r2SCAN+rVV10, harmonic run on monoclinic strontium acetylide finished: softest optical mode frequency at the Γ point (r2SCAN, negative for an unstable mode) = 67 cm^-1, highest q = 0 phonon frequency from the analytic part of the r2SCAN dynamical matrix = 1914 cm^-1, lowest cell-doubling phonon frequency (r2SCAN, negative if imaginary) = 44 cm^-1, r2SCAN most negative phonon frequency (0 if no imaginary modes) = 0 cm^-1, highest r2SCAN phonon frequency = 1916 cm^-1, mean vibrational frequency from the r²SCAN functional = 385 cm^-1; vs expt.: SrC2 (I4/mmm): highest zone-centre phonon 1852 cm⁻¹ (Raman)